{"formula": "MgFeRhO4", "sg": "P4122", "case": "at 300 K", "xc": "r2SCAN+U", "frequency at which the normalised accumulated lattice thermal conductivity for 100 nm crystallites reaches 50% [cm^-1]": 91, "frequency at which the normalised accumulated lattice thermal conductivity for 100 nm crystallites reaches 90% [cm^-1]": 177}
{"formula": "monoclinic HfV2Ni4As4", "sg": "Pm", "xc": "DFT-r2SCAN", "calculated fundamental gap including spin–orbit effects [eV]": 0.00}
{"formula": "rhombohedral Cs4HgAs2", "sg": "R-3m", "xc": "r2SCAN+rVV10", "bulk/shear modulus ratio": 2.53, "vl [km s⁻¹]": 2.19, "shear wave velocity [km s⁻¹]": 1.11, "average sound velocity [km s⁻¹]": 1.25, "characteristic Debye temperature Θ [K]": 103, "minimum phonon thermal conductivity [W/m·K]": 0.19}
{"formula": "tetragonal Nb3Mo2Pd", "sg": "P4/mmm", "xc": "DFT-r2SCAN", "Vzz at the Mo nucleus [×10²¹ V/m²]": 2.22, "electric field gradient asymmetry η at the molybdenum nucleus": 0.00, "magnitude of CQ(Mo) [MHz]": 1.18, "Mo NQR frequency ν_NQR (highest line) [MHz]": 0.354, "Vzz at the Pd nucleus [×10²¹ V/m²]": -5.27, "electric field gradient asymmetry η at the palladium nucleus": 0.00}
{"formula": "monoclinic ScNb(PO4)2(SO4)", "sg": "Cc", "xc": "DFT-r2SCAN", "distance to the convex hull [meV atom⁻¹]": 29, "cohesive energy of the solid [eV/atom]": 5.72, "calculated density [g cm⁻³]": 2.84}
{"formula": "rhombohedral Al7As2Sb5", "sg": "R3m", "case": "+2% uniaxial strain along [11-20]", "xc": "rVV10", "calculated smallest direct gap [eV]": 0.183}
{"formula": "monoclinic LaNiIn", "sg": "C2/m", "xc": "DFT-r2SCAN", "worst-axis ρ0λ [×10⁻¹⁶ Ω m²]": 27.9}
{"formula": "monoclinic Mg2V3O8", "sg": "C2/m", "case": "at 300 K", "xc": "r2SCAN+U", "frequency at which the normalised accumulated lattice thermal conductivity for 100 nm crystallites reaches 50% [cm^-1]": 102, "frequency at which the normalised accumulated lattice thermal conductivity for 100 nm crystallites reaches 90% [cm^-1]": 264}
{"formula": "rhombohedral ScHI2", "sg": "R3m", "case": "+4.5% shear strain between [1-100] and [0001]", "xc": "HSE06+BSE", "binding energy Eb of the lowest-energy direct exciton [eV]": 0.414, "lowest bright exciton energy [eV]": 2.865, "refractive index n at 589 nm with electron-hole interaction": 2.925}
{"formula": "monoclinic Pd8Si2P", "sg": "C2/m", "xc": "DFT-r2SCAN", "elastic constant C11 [GPa]": 220, "elastic constant C12 [GPa]": 147, "elastic constant C13 [GPa]": 144, "elastic constant C22 [GPa]": 257, "elastic constant C23 [GPa]": 173, "elastic constant C33 [GPa]": 225}
{"formula": "tetragonal Li4Pd2TlGe", "sg": "P-4m2", "xc": "DFT-r2SCAN", "CIE 1976 lightness": 90, "CIE 1976 a* coordinate": -4, "colour coordinate b*": 28, "chroma in the CIE L*a*b* colour space": 28}
{"formula": "Mg3Ag2Zn5", "sg": "P-1", "xc": "DFT-r2SCAN", "volume [A^3/atom]": 17}
{"formula": "rhombohedral ordered Sn0.5Ge0.5Te", "sg": "R-3m", "case": "free carriers (electrons)", "xc": "HSE06+SOC", "thermopower at 600 K for a doping level of 1e+18 cm⁻³ [μV/K]": -40, "thermopower at 600 K for a doping level of 1e+19 cm⁻³ [μV/K]": -297, "thermopower at 600 K for a doping level of 1e+20 cm⁻³ [μV/K]": -202, "thermopower at 600 K for a doping level of 1e+21 cm⁻³ [μV/K]": -128}
{"formula": "monoclinic CsRbAgAs", "sg": "P21/m", "xc": "r2SCAN+rVV10", "hole mass 6° off the a-axis [m₀]": 1.6, "hole eff. mass (b direction) [m₀]": 3.7, "mh* (6° from c*) [m₀]": 4.0}
{"formula": "orthorhombic Fe2O(O2)2(130)", "sg": "Imm2", "xc": "r2SCAN+U", "remark": "may be polar", "surface formation energy [J m⁻²]": 0.0}
{"formula": "orthorhombic KCaCuF6", "sg": "Imma", "xc": "DFT-r2SCAN", "volume [A^3/atom]": 15}
{"formula": "tetragonal BiCuOTe", "sg": "P4/nmm", "xc": "DFT-r2SCAN", "Bi 6s PDOS per atom integrated over occupied states": 1.8, "Bi 6s-band center vs. VBM (occupied states) [eV]": -10.91, "Bi 6p PDOS per atom integrated over occupied states": 1.6, "Bi 6p-band center vs. VBM (occupied states) [eV]": -5.31, "Cu 3d PDOS per atom integrated over occupied states": 9.8, "Cu 3d-band center vs. VBM (occupied states) [eV]": -2.58}
{"formula": "LiTaIrAl", "sg": "F-43m", "xc": "DFT-r2SCAN", "calculated density [g cm⁻³]": 11.77, "cohesive energy of the solid [eV/atom]": 5.79}
{"formula": "tetragonal MgIn2O4", "sg": "P4122", "case": "free carriers (electrons)", "xc": "r2SCAN+SOC", "thermopower at 900 K for a doping level of 1e+18 cm⁻³ [μV/K]": -461, "thermopower at 900 K for a doping level of 1e+19 cm⁻³ [μV/K]": -267, "thermopower at 900 K for a doping level of 1e+20 cm⁻³ [μV/K]": -105}
{"formula": "InAlO3", "sg": "Pnma", "case": "electrons", "xc": "HSE06+SOC", "maximum power factor per unit relaxation time (PF/τ) at 300 K [×10¹⁰ W/(m K² s)]": 2.3, "maximum power factor per unit relaxation time (PF/τ) at 600 K [×10¹⁰ W/(m K² s)]": 6.3, "maximum power factor per unit relaxation time (PF/τ) at 900 K [×10¹⁰ W/(m K² s)]": 11}
{"formula": "Bi3TiNbO9", "sg": "I4mm", "xc": "DFT-r2SCAN", "Bi 6s PDOS per atom integrated over occupied states": 1.8, "Bi 6s-band center vs. VBM (occupied states) [eV]": -8.90, "Bi 6p PDOS per atom integrated over occupied states": 1.3, "Bi 6p-band center vs. VBM (occupied states) [eV]": -3.93, "Ti 3d PDOS per atom integrated over occupied states": 2.0, "Ti 3d-band center vs. VBM (occupied states) [eV]": -3.56}
{"formula": "rhombohedral KNbO3", "sg": "R3m", "case": "+0.75% uniaxial strain along [1-100]", "xc": "DFT-r2SCAN", "remark": "doubtful: the cells may differ in a second way, such as a distortion that only some of them made, so their differences needn't come from the stated change", "lowest ω_opt(Γ) (< 0 if imaginary) [cm^-1]": 185.1, "direction-averaged optical dielectric constant": 4.863, "experiment": "unstrained KNbO3 (Amm2): electronic permittivity = 4.5 (single crystal, at 1060 nm, square of refractive index at 1.06 um)"}
{"formula": "cubic IrPdCuGa", "sg": "F-43m", "case": "at 2.5 GPa", "xc": "DFT-PBEsol", "lowest ω_opt(Γ) (< 0 if imaginary) [cm^-1]": 152.1}
{"formula": "cubic CrFe3", "sg": "Pm-3n", "xc": "DFT-r2SCAN", "first-neighbor distance r(Fe–Fe) [angstrom]": 2.30, "first-neighbor distance r(Cr–Fe) [angstrom]": 2.57}
{"formula": "LiTaO3", "sg": "P-1", "case": "at 300 K", "xc": "DFT-r2SCAN", "frequency at which the normalised accumulated lattice thermal conductivity for 100 nm crystallites reaches 50% [cm^-1]": 69, "frequency at which the normalised accumulated lattice thermal conductivity for 100 nm crystallites reaches 90% [cm^-1]": 209}
{"formula": "orthorhombic ordered In0.5Ga0.5Sn2", "sg": "Immm", "xc": "DFT-r2SCAN", "In 5s PDOS per atom integrated over occupied states": 1.5, "occupied In 5s band centre relative to EF [eV]": -4.21, "In 5p PDOS per atom integrated over occupied states": 1.5, "occupied In 5p band centre relative to EF [eV]": -4.47, "Ga 4s PDOS per atom integrated over occupied states": 1.6, "occupied Ga 4s band centre relative to EF [eV]": -4.81}
{"formula": "trigonal KTaO2F", "sg": "P3121", "xc": "DFT-r2SCAN", "magnetic moment per atom [μB/atom]": 0.0}
{"formula": "monoclinic ordered Ba0.5Ca0.5Br2", "sg": "P2/c", "xc": "r2SCAN+rVV10", "electron DOS mass mde [m₀]": 0.43, "effective DOS Nc (T = 300 K) [per cm³]": 7e+18, "gap to the next-higher conduction band [eV]": 0.17, "hole mass [m₀]": 3.9, "mdh* [m₀]": 7.8, "effective DOS Nv (T = 300 K) [per cm³]": 5.5e+20}
{"formula": "orthorhombic YbRhB4", "sg": "Pbam", "xc": "DFT-r2SCAN", "CIE 1976 lightness": 73, "CIE 1976 a* coordinate": -1, "colour coordinate b*": 6, "chroma in the CIE L*a*b* colour space": 6}
{"formula": "monoclinic CuAlTeS", "sg": "Cc", "case": "holes in the valence band", "xc": "HSE06+SOC", "thermopower at 600 K for a doping level of 1e+18 cm⁻³ [μV/K]": 592, "thermopower at 600 K for a doping level of 1e+19 cm⁻³ [μV/K]": 398, "thermopower at 600 K for a doping level of 1e+20 cm⁻³ [μV/K]": 232, "thermopower at 600 K for a doping level of 1e+21 cm⁻³ [μV/K]": 131}
{"formula": "orthorhombic ordered Hg0.5Cd0.5Se", "sg": "Pmn21", "case": "holes in the valence band", "xc": "r2SCAN+SOC", "remark": "The undoped crystal's own electrons and holes change the coefficient by 10 μV/K or more up to 10¹⁸ per cm³ at 300 K, up to 10¹⁹ at 600 K and up to 10²⁰ at 900 K, and the second set's often at heavier doping and lower temperature too. Those values, of which some even have their sign reversed, hang on the gap, and on giving electrons and holes the same relaxation time. r2SCAN usually makes a gap too narrow. HSE06 gives these bands a gap of 0.56 eV", "thermopower at 300 K for a doping level of 1e+18 cm⁻³ [μV/K]": 195, "thermopower at 300 K for a doping level of 1e+19 cm⁻³ [μV/K]": 268, "thermopower at 300 K for a doping level of 1e+20 cm⁻³ [μV/K]": 128, "thermopower at 300 K for a doping level of 1e+21 cm⁻³ [μV/K]": 48}
{"formula": "orthorhombic Er2RhSi3", "sg": "Fmmm", "xc": "r2SCAN+rVV10", "volume [A^3/atom]": 19, "experiment": "Er2RhSi3 (P-62c): volume = 18.24 Å³/atom (diffraction)"}